[DFT-r2SCAN] double perovskite Ba2InO6Ta: lattice constant a = 8.305 Å, density = 7.728 g/cm³, mean distance to the nearest neighbour = 2.197 Å [lab value: a = 8.296 Å]
[DFT-r2SCAN] Mn3Sc2W (C2/m, no. 12): electrons per atom (filled shells, Sc 3d) = 1.9, band centre from the Fermi level (filled shells, Sc 3d) = -1.53 eV, electrons per atom (filled shells, W 5d) = 5.4, band centre from the Fermi level (filled shells, W 5d) = -2.06 eV, electrons per atom (filled shells, Mn 3d) = 5.7, band centre from the Fermi level (filled shells, Mn 3d) = -2.70 eV
[DFT-HSE06] Lu3B5O12 (Pmna), interstitial O: transition level above valence band (+2/+1) = 0.84 eV, transition level below conduction band (+2/+1) = 6.32 eV, transition level above valence band (+1/0) = 0.95 eV, transition level below conduction band (+1/0) = 6.22 eV, transition level above valence band (0/-1) = 3.69 eV, transition level below conduction band (0/-1) = 3.48 eV
[DFT-r2SCAN] Ge2LaMnPd (I-4m2, no. 119), 20 GPa (remark: doubtful): lowest optical phonon at the zone centre (negative if imaginary) = 100.3 cm⁻¹